With r2SCAN+rVV10, we obtain for K2LaYTe4 (space group P2/m) a hole mass (along a) of 0.46 m_e, a hole mass (along b) of 0.51 m_e and a hole mass (normal to the ab plane) of 2.3 m_e.

With r2SCAN+rVV10, we obtain for C16H14 (space group P2_1) a hole mass (along b) of 2.2 m_e and a hole mass (along a) of 6.5 m_e.

Calculations on β-Tl4CrI6 with r2SCAN+U+rVV10 yield a hole mass (along b) of 6.5 m_e, a hole mass (along c) of 11 m_e and a hole mass (along a) of 23 m_e.

With r2SCAN+rVV10, we obtain for CaMg2BiAs (space group P3m1) a hole mass (in the ab plane) of 0.35 m_e and a hole mass (along c) of 1.1 m_e.

Calculations on Cs3Bi2Br9 (space group P-3m1) with r2SCAN+rVV10 yield a hole mass (in the ab plane) of 2.4 m_e and a hole mass (along c) of 0.64 m_e.

Calculations on double perovskite Sr2YbSbO6 with r²SCAN yield a hole mass (along b) of 4.3 m_e, a hole mass (at 7° from the normal to the ab plane) of 4.6 m_e and a hole mass (at 7° from a) of 6.6 m_e.

With r²SCAN, we obtain for LiSr2CoN2 (space group P4_2/mnm) a hole mass (in the ab plane) of 5.7 m_e and a hole mass (along c) of 20 m_e.

Calculations on CsSm2Ag3Te5 (space group Cmcm) with r2SCAN+rVV10 yield a hole mass (along a) of 0.18 m_e, a hole mass (along c) of 0.61 m_e and a hole mass (along b) of 1.4 m_e.

Calculations on CsTlZn2Cl8 (space group R-3) with r2SCAN+rVV10 yield a hole mass (in the ab plane) of 4.7 m_e and a hole mass (along c) of 49 m_e.

Calculations on LiTlMoBr6 (space group P-3) with r2SCAN+U+rVV10 yield a hole mass (in the ab plane) of 4.4 m_e and a hole mass (along c) of 5.9 m_e.

With r2SCAN+rVV10, we obtain for EuMg2Bi2 (space group P-3m1) a hole mass (in the ab plane) of 1.2 m_e and a hole mass (along c) of 11 m_e. In the lab, it shows a hole mass of 0.71 m_e (powder, 300 K, Seebeck and Hall) and a hole mass of 0.32 m_e (single crystal, density-of-states mass from room-temperature Seebeck and Hall data).

Calculations on Cs6PbF8 (space group R-3) with r²SCAN yield a hole mass (in the ab plane) of 25 m_e.

Calculations on Na3HoCl6 (space group P2_1/c) with r2SCAN+rVV10 yield a hole mass (at 5° from the normal to the ab plane) of 1.8 m_e, a hole mass (at 5° from a) of 7.8 m_e and a hole mass (along b) of 10 m_e.

With r²SCAN, we obtain for Cs3RhF7 (space group P4/mbm) a hole mass (along c) of 27 m_e.

Calculations on GeH3Cl (space group Cmc21) with r2SCAN+rVV10 yield a hole mass (along c) of 0.88 m_e, a hole mass (along a) of 1.2 m_e and a hole mass (along b) of 13 m_e.

With r²SCAN, we obtain for Cs3NpO4(OH)2·3H2O (space group C2/c) a hole mass (at 14° from the normal to the ab plane) of 10 m_e and a hole mass (at 14° from a) of 24 m_e.

Calculations on Ca11Mn2N10 (space group Cm) with r²SCAN yield a hole mass (along a) of 3.1 m_e and a hole mass (along b) of 4.0 m_e.

Calculations on sodium tetrahydroxoborate (space group P2_12_12_1) with r²SCAN yield a hole mass (along b) of 11 m_e, a hole mass (along c) of 12 m_e and a hole mass (along a) of 13 m_e.

Calculations on C14H11BrN2O4 (space group P-1) with r2SCAN+rVV10 yield a hole mass (at 3° from a) of 2.9 m_e and a hole mass (at 10° from the normal to the ac plane) of 27 m_e.

Calculations on CsRbPdF4 (space group Pmmm) with r²SCAN yield a hole mass (along a) of 0.76 m_e.

Calculations on AgAuAl2O4 (space group P-6m2) with r²SCAN yield a hole mass (in the ab plane) of 0.50 m_e and a hole mass (along c) of 11 m_e.

Calculations on TlGa2PaCl8 (space group P2/m) with r2SCAN+rVV10 yield a hole mass (at 6° from the normal to the bc plane) of 3.9 m_e, a hole mass (along b) of 5.5 m_e and a hole mass (at 6° from c) of 16 m_e.

With r²SCAN, we obtain for CsWAsO6 (space group Ima2) a hole mass (along b) of 2.1 m_e, a hole mass (along a) of 3.2 m_e and a hole mass (along c) of 3.5 m_e.

With r²SCAN, we obtain for SrGe2O5 (space group Cmce) a hole mass (along a) of 0.85 m_e, a hole mass (along b) of 7.4 m_e and a hole mass (along c) of 20 m_e.

Calculations on KIn2F7 (space group Immm) with r²SCAN yield a hole mass (along a) of 2.8 m_e and a hole mass (along c) of 20 m_e.

With r2SCAN+rVV10, we obtain for Sr5Sn2P6 (space group Pbam) a hole mass (along c) of 0.22 m_e, a hole mass (along b) of 2.4 m_e and a hole mass (along a) of 6.3 m_e.

Calculations on YCuOSe (space group P4/nmm) with r²SCAN yield a hole mass (in the ab plane) of 0.64 m_e and a hole mass (along c) of 3.1 m_e.

With r2SCAN+rVV10, we obtain for HgInSCl (space group R3m) a hole mass (in the ab plane) of 0.67 m_e and a hole mass (along c) of 3.6 m_e.

With r2SCAN+U, we obtain for CaCo3Si4O12 (space group P1) a hole mass (at 6° from a) of 45 m_e.

Calculations on RbMgBr3 (space group P63/mmc) with r2SCAN+rVV10 yield a hole mass (in the ab plane) of 1.2 m_e and a hole mass (along c) of 2.1 m_e.

With r²SCAN, we obtain for neodymium aluminium borate (space group R32) a hole mass (in the ab plane) of 8.9 m_e and a hole mass (along c) of 44 m_e.

Calculations on BaCdPH (space group R-3m) with r²SCAN yield a hole mass (in the ab plane) of 0.35 m_e and a hole mass (along c) of 3.8 m_e.